First-principles data

Calculations on HfPb (Cmcm) with HSE yield a computed band gap of 0.00 eV. With r2SCAN+U, we obtain for monoclinic Ca2Mn2Si4O11(OH)4·2H2O (C2) a computed band gap of 1.59 eV. Calculations on Al2PSb (P3m1) with GGA-PBEsol yield a computed band gap of 0.26 eV. Calculations on tetragonal TiTa2Nb3 (P4/mmm) (+1.5% uniaxial strain parallel to [110]) with optB86b-vdW yield a computed band gap of 0.00 eV. Calculations on CuAg (P-6m2) (on the lattice of PtAg) with WC yield a computed band gap of 0.00 eV. Calculations on AuSnBi (P-43m) (on the lattice of AgSnBi) with HSE yield a computed band gap of 0.00 eV. With HSE, we obtain for Ta5Co (Cmmm) a computed band gap of 0.00 eV. Calculations on tetragonal AcOsAl4Si2 (P4/mmm) with r²SCAN yield a computed band gap of 0.00 eV. With r²SCAN, we obtain for Ir3Te4 (R-3m) (+1.6% biaxial strain in the (11-20) plane) a computed band gap of 0.00 eV. With HSE, we obtain for B3 magnesium telluride (-1.5% uniaxial strain parallel to [111]) a computed band gap of 3.20 eV. Experimentally, unstrained MgTe (F-43m) has a band gap of 3.5 eV (quoted in the Experimental column of Table 1). Calculations on tetragonal Sc4BiSe3 (I4/mmm) with HSE12s+SOC yield a computed band gap of 0.00 eV. Calculations on orthorhombic CsVOF3 (Pbam) with HSE yield a computed band gap of 4.33 eV. With DFT-LDA, we obtain for rhombohedral Ta3W3Au2 (R-3) (superlattice period 2 + 2) a computed band gap of 0.00 eV. With GGA-PBEsol, we obtain for tetragonal NaLaVO4 (P4/nmm) (-0.75% uniaxial strain parallel to [001]) (remark: not the ground state) a computed band gap of 0.00 eV. Calculations on trigonal Sn2Pt3S5Se5 (P3m1) with HSE06+D3(BJ) yield a computed band gap of 0.27 eV. With vdW-DF, we obtain for tetragonal Na2ZnSiSe4 (I-4) (pressurized to 6 GPa) a computed band gap of 2.62 eV.